We ran r2SCAN on K2TiW3O12 [R-3m] and found that its average Bader volume per K atom is 23.8 Å³, its average Bader volume per Ti atom is 6.7 Å³, its average Bader volume per W atom is 8.6 Å³ and its average Bader volume per O atom is 15.2 Å³.
We ran r²SCAN+U on chromium antimonate [P21/c, monoclinic] and found that its magnetization M is 0.00 μB per atom.
We ran r2SCAN on Sc3CuZn3Si2 [P-62m, hexagonal] (remark: metallic, and in good metals electrons carry most of the heat) and found that its electronic thermal conductivity κ_e at 300 K estimated using the Wiedemann-Franz law is 29 W/(m K), its Pugh's ratio B/G is 1.39, its longitudinal sound velocity is 6.39 km s⁻¹, its transverse sound velocity is 3.88 km s⁻¹, its average sound speed v_avg is 4.28 km s⁻¹, its T_Debye is 505 K and its minimum lattice thermal conductivity is 1.2 W/(m K).
When titanium monoselenide [P63/mmc, hexagonal] (-0.5% uniaxial strain along [0001]) is calculated with LDA, the D(E) averaged from about 0.2 eV below to about 0.2 eV above E_F is 0.610 states/eV per atom, the average electron speed at the Fermi level is 2.412 10⁵ m/s, the elastic strain energy is 0.523 meV atom⁻¹ and the applied uniaxial stress (σ > 0 for tension) is -0.995 GPa.
When NbTa3Si2 [Fmm2] (on the lattice of HfTa3Si2) is calculated with HSE06, the calculated VBM–CBM gap is 0.00 eV.
When C9H12O5 [P-1, triclinic] is calculated with r²SCAN+rVV10, the electron mass 2° off the [011] direction is 1.8 m_e and the electron mass 21° off the [110] direction is 25 m_e.
When Sr2SbAs2 [P4/mbm] is calculated with r²SCAN+rVV10, the Sr-4d N(E_F) per eV per Sr atom is 0.26, the Sb-5s N(E_F) per eV per Sb atom is 0.14, the Sb-5p N(E_F) per eV per Sb atom is 0.27, the As-4s N(E_F) per eV per As atom is 0.008 and the As-4p N(E_F) per eV per As atom is 0.91.
When Ba4Bi2O [P21/m, monoclinic] is calculated with r²SCAN + spin-orbit coupling (remark: The undoped crystal's own electrons and holes change the coefficient by 10 μV/K or more up to 10¹⁸ per cm³ at 600 K and up to 10¹⁹ at 900 K, and the second set's often at heavier doping and lower temperature too. Those values hang on the gap, and on giving electrons and holes the same relaxation time. r2SCAN usually makes a gap too narrow. HSE06 gives these bands a gap of 0.61 eV), the S (undoped, third-best conducting axis, 300 K) is -963 uV/K, the S (undoped, third-best conducting axis, 600 K) is -479 uV/K and the S (undoped, third-best conducting axis, 900 K) is -305 uV/K.
We ran HSE06 on a N_{O}-Ca_{Y} pair in C-type yttria (remark: the host may rearrange around Ca_Y–N_O(+5); Ca_Y–N_O(+5) may not be converged) and found that its metastable transition level ε(+5/+4) measured from the VBM is 0.33 eV and its metastable transition level ε(+5/+4) measured down from the CBM is 5.33 eV.
When CaMnZr2N4 [Cmcm, orthorhombic] is calculated with r2SCAN, the 3d-projected electron count per Mn site in the occupied bands is 5.3, the band center ε_3d − E_F of occupied Mn states is -2.90 eV, the 4d-projected electron count per Zr site in the occupied bands is 2.2, the band center ε_4d − E_F of occupied Zr states is -4.04 eV, the 2p-projected electron count per N site in the occupied bands is 4.3 and the band center ε_2p − E_F of occupied N states is -3.83 eV.
When a P_{S} center in Th2S5 [Pbcn, orthorhombic] (site 8d at 0.1 0.4 0.15) is calculated with r²SCAN with HSE06 band edges, the acceptor ionization energy (0/-1) is 0.52 eV and the transition level ε(0/-1) measured down from the CBM is 2.21 eV.
We ran r²SCAN+U on Ni2CrTi3(PO4)6 [R3, rhombohedral] and found that its Cr local moment is -2.40 μ_B.
When Zr3AgO [Cmcm, orthorhombic] is calculated with r2SCAN, the formation energy per atom is -1.19 eV per atom.
When the (110) surface of Ru4FeGa5 [P4/mmm] (8.4 Å film) is calculated with HSEsol, the D(E) averaged from about 0.2 eV below to about 0.2 eV above E_F is 0.387 states/eV per atom, the spin polarization near the Fermi level is -14.87 % and the maximum atom-resolved spin moment is 3.054 μ_B.
When Y2Cu4ZnSi3 [P-4m2] is calculated with HSE06, the calculated VBM–CBM gap is 0.00 eV.
We ran r²SCAN+rVV10 on antiperovskite La3SnC and found that its theoretical density is 6.46 g/cm³, its signed distance to the hull of all other phases (positive above) is -22 meV atom⁻¹, its cohesive energy (E_coh) is 5.40 eV per atom and its DOS(E_F) is 0.48 per eV per atom.
We ran r2SCAN on Zr2PtNiGe2 [R3m, rhombohedral] and found that its harmonic mean of the directional hole effective masses is 0.614 m_e.
We ran r2SCAN on PtAu2Zn8 [C2/m, monoclinic] and found that its spectral width of the indefinite-permittivity range is 0.00 eV and its average interband ε₂ between 800 and 2500 nm is 40.
We ran r²SCAN+rVV10 on FeNbTe5 [P21/m, monoclinic] and found that its calculated VBM–CBM gap is 0.00 eV.
We ran r2SCAN on CaRhGeSi2 [I4mm, tetragonal] and found that its spectral width of the indefinite-permittivity range is 0.00 eV and its average interband ε₂ between 800 and 2500 nm is 50.
We ran r²SCAN+rVV10 on Cs2TlMnCl6 [P4/mmm, tetragonal] and found that its mean atomic volume is 29.4 A^3/atom.
We ran r²SCAN with HSE06 band edges on a Zn_{Ag} center in silver zinc phosphate [P21, monoclinic] (site 2a at 0.04 0 -0.0, in equilibrium with the phases into which the crystal would decompose) (remark: further charges may be stable) and found that its defect formation energy at mid-gap is 0.95 eV.
When a (100)-oriented slab of Mn2AlSi (about 8 Å thick (on the ordered crystal's own axes), with Zn for the outermost Al) is calculated with HSE06, the magnetization M is 1.61 μB per atom.
We ran r²SCAN + spin-orbit coupling on K2ZrTe3O12 [R-3m, rhombohedral] and found that its VB spin splitting is 0.00 meV, its linear spin-splitting coefficient for holes is 0.00 eV Å, its energy separation of the spin-split conduction bands is 0.00 meV and its spin-splitting strength α in the conduction band is 0.00 eV Å.
When Tl2CdU2Se6 [C2/m, monoclinic] is calculated with r²SCAN+rVV10, the Tl-6s N(E_F) per eV per Tl atom is 0.004, the Tl-6p N(E_F) per eV per Tl atom is 0.009, the Cd-4d N(E_F) per eV per Cd atom is 0.001, the U-6d N(E_F) per eV per U atom is 0.065, the U-5f N(E_F) per eV per U atom is 0.94 and the Se-4p N(E_F) per eV per Se atom is 0.043.
We ran r²SCAN+rVV10 with HSE06 band edges on Zn vacancy in Mg4ZnSe5 [R3m] (remark: further charges may be stable) and found that its no. of unpaired electrons for defect charge +2 is 0.00, its no. of unpaired electrons for defect charge -1 is 1 and its no. of unpaired electrons for defect charge -2 is 0.00.
When YNi(SO4)(OH)3 [Pnma, orthorhombic] is calculated with r²SCAN+U, the DOS effective mass m_d* of the conduction band is 26 m_e, the 300 K effective density of conduction-band states N_C is 3.4e+21 cm^-3, the energy difference from the first conduction band to the next with the same spin is 0.00 eV, the m_h is 10 m_e, the m_dh* is 11 m_e and the effective valence band density of states (300 K) is 9e+20 cm^-3.
When rock-salt manganese(II) telluride (111) (terminated by a half-occupied layer of Mn over Te, from the bulk band edges) is calculated with HSE06, the surface ionization potential (IP) is 5.61 eV. Experiment gives MnTe (P63mc) a surface ionisation energy of 5 eV (film, UPS work function plus XPS valence-band maximum).
When Tl3TaS4 [I-43m] is calculated with r²SCAN-L, the formation energy per atom is -0.83 eV per atom.
When SrIrSb [C2/m, monoclinic] is calculated with r²SCAN+rVV10, the ε′(633 nm) is -0.30 and the imaginary part of the dielectric constant at a wavelength of 633 nm is 16.
When AgZnAl14 [Amm2] is calculated with r2SCAN, the unscreened intraband plasma energy is 7.84 eV, the lowest bare plasma energy over all polarisations is 7.55 eV, the ħω of the lowest plasmon is 15.64 eV, the negative of the ratio of the real to the imaginary part of the permittivity at 633 nm is 2.0, the total solar absorptance of an opaque surface is 11 % and the daylight transmission at 10 nm thickness is 8 %.
When Rh3Cu7 [Cm] is calculated with SevenNet-l3i5 (machine-learned potential), the formation energy per atom is 0.05 eV per atom.